First-principles data

K5H3S5O14 (C2/m)
functional: r²SCAN
bulk modulus: 21 GPa

MnGa12 (Im-3m)
functional: r²SCAN
bulk modulus: 67 GPa

H2SeO3 (P2_12_12_1)
functional: r²SCAN+rVV10
bulk modulus: 24 GPa

Nb4Mn6ZnAl (P-3m1)
functional: r²SCAN
bulk modulus: 113 GPa

LiCuAl2Se4 (I-4)
functional: PET-OMat-S (machine-learned potential)
bulk modulus: 50 GPa

Mn2TiSi (P4/mmm)
functional: r²SCAN
bulk modulus: 129 GPa

CdO (Fm-3m)
functional: optPBE-vdW
bulk modulus: 126 GPa
measured: bulk modulus = 147 GPa (powder, high-pressure X-ray diffraction)

Hf3Ti2Si3B (P6_3/mcm)
functional: r²SCAN
bulk modulus: 161 GPa

Ba2V5O9 (P4/mmm)
functional: PBEsol
bulk modulus: 207 GPa

Cs2MnF4 (I4/mmm)
functional: r²SCAN
remark: not the ground state
bulk modulus: 38 GPa

ZrFeP (P4/nmm)
functional: r²SCAN
bulk modulus: 167 GPa

TaNb3V8 (P3m1)
functional: r²SCAN
bulk modulus: 200 GPa